DFT results

- potassium acid sulfate (KHSO4) (P212121): GW (G0W0@r2SCAN) calculated band gap 9.48 eV
- 2H-carborundum, -0.8% biaxial strain parallel to (0001): GFN1-xTB (tight binding) energy relative to the unstrained cell 2.251 meV/atom, mean in-plane stress, positive in tension -4.037 GPa
- KAlSiO4 (P31c): r2SCAN+rVV10 formation energy -3.06 eV per atom; vs expt.: KAlSiO4 (kalsilite, P63): formation enthalpy -2131.4 kJ/mol (298.15 K)
- rutile-type palladium difluoride (P42/mnm): r2SCAN+rVV10 calculated band gap 1.44 eV
- AcBiO2Se (Amm2): r²SCAN static dielectric constant 25.9
- smithsonite (zinc(II) carbonate): GGA-PBEsol volume 9.3 Å³ per atom; vs expt.: volume 9.39 Å³/atom (diffraction)
- Y-Mg-Ni compound YMg2Ni (Cmcm): r²SCAN width of the hyperbolic range of photon energy 0.00 eV, chroma C* 4, lightness L* 84, redness a* -1, yellowness b* -3, least plasma energy over polarisations 2.84 eV
- GaScIn2N4 (gallium scandium indium nitride) (R3m): PET-OMat-S+D3(BJ) (machine-learned potential) formation energy -0.48 eV per atom
- TiN-gated HfO2/SiO2 stack (t_HfO2 = 2.9 nm, t_SiO2 = 0.4 nm, Al ×1 and Y ×1 in cap plane, Pd ×1 and Ru ×1 in contact plane): PBEsol rigid separation work of separation 6.90 J/m²
- GaAl2P2As (P3m1), +3% biaxial strain parallel to (0001): PET-MAD-S 1.6 (machine-learned potential) mean lattice thermal conductivity at 300 K 34.31 W/(m K), lattice thermal conductivity across the c axis at 300 K 38.14 W/(m K), lattice thermal conductivity along the c axis at 300 K 26.66 W/(m K), mean lattice thermal conductivity at 300 K with a single isotope of each element 34.80 W/(m K)
- Ga3As2Sb (I-4m2): DFT-LDA volume 23.9 Å³ per atom
- HeAlF3 (P-62m): r2SCAN+rVV10 calculated band gap 9.40 eV
- LiHfIrGe (F-43m): GGA-PBE formation energy -0.72 eV per atom
- InGa(BO3)2 (R-3): r2SCAN+rVV10 volume 9.4 Å³ per atom
- Sr-Ru-Sn compound SrRu2Sn2 (I4/mmm), wavelength: 633, thickness: 10: GGA-PBEsol yellowness b* 1, chroma C* 1, share of sunlight that a flat surface absorbs 50 %, transmittance of daylight through a film 10 nm thick 29 %, width of the hyperbolic range of photon energy 0.00 eV, contrast of the reflectance between polarisations at 633 nm 14 points
- MnNiGeSb (P3m1): r2SCAN+rVV10 density 7.45 g/cm³, energy above competing phases 77 meV/atom, cohesive energy 4.02 eV/atom, states at Fermi level 0.37 per eV per atom
- BaCaZn2Si2 (barium calcium zinc silicide) (P-6m2): r²SCAN magnetic moment 0.00 μB per atom
- LiYSe2 (lithium yttrium selenide) (R3m): r2SCAN+rVV10 magnetic moment 0.00 μB per atom
- LiCdInO3 (lithium cadmium indium oxide) (C2/c): HSE calculated band gap 2.18 eV
- Ba2Nb3O9 (barium niobium oxide) (P4/mmm): r²SCAN (remark: the magnetic order is undecided) largest atomic moment 0.08 μB, magnetisation 0.03 T, size of the spin polarisation at Fermi level 13 %, lead of parallel spins over the best other order 3 meV per magnetic atom
- SnNbCl7 (Cm), gap: HSE06: the Bethe-Salpeter equation (on r2SCAN's bands, from HSE06's gap) photon energy of the first bright exciton (counted from HSE06's gap) 1.21 eV
- Mg2HgF6 (Pmn21): r²SCAN formation energy -3.06 eV per atom
- L12 Cu3Al: GGA-PBEsol volume 12.0 Å³ per atom
- BN (F-43m), +3.6% uniaxial strain along [001]: HSE06@PBE calculated band gap 5.47 eV; vs expt.: unstrained BN (zincblende, F-43m): band gap 6.4 eV (300 K, indirect)
- Sr-Cu-Ga compound SrCuGa (P63/mmc): r²SCAN density 5.11 g/cm³, energy above competing phases 78 meV/atom, cohesive energy 3.12 eV/atom, states at Fermi level 0.86 per eV per atom
- Cd3I4Cl2 (Pmmn): r2SCAN+rVV10 static dielectric constant 10.1
- SrNiP (strontium nickel phosphide) (P-6m2): anisotropic Eliashberg theory in PBEsol superconducting temperature by anisotropic Eliashberg theory 0.1 K
- Pb4O3Br2 (P42/mcm): GGA-PBE volume 24.8 Å³ per atom
- Ti-Al compound TiAl2 (Fm-3m): GGA-PBEsol lowest optical phonon at the zone centre (negative if imaginary) 239.1 cm⁻¹
- Ba2CdWO6 (I4/m): GGA-PBEsol magnetic moment 0.00 μB per atom
- C15 CeOs2(1 1 1) slab, same facet, different termination: r²SCAN surface energy 2.10 J/m²
- TiSiC2 (R3m), [1-100] axis strained uniaxially by -1%: SCAN calculated band gap 1.50 eV